In the gas phase, Kr has a first ionization energy of 14.00 eV as a free atom.

The first ionization energy of the Fe atom is 7.90 eV.

Pd has a first ionization energy of 8.34 eV.

The first ionization energy of Er is 6.11 eV.

In the gas phase, Sr has a first ionization energy of 5.69 eV as a free atom.

In the gas phase, Ac has a first ionization energy of 5.38 eV as a free atom.

Tables give the first ionization energy of Ir as 8.97 eV.

Be's first ionization energy is 9.32 eV.

The first ionization energy of the Ca atom is 6.11 eV.

In the gas phase, Sc has a first ionization energy of 6.56 eV as a free atom.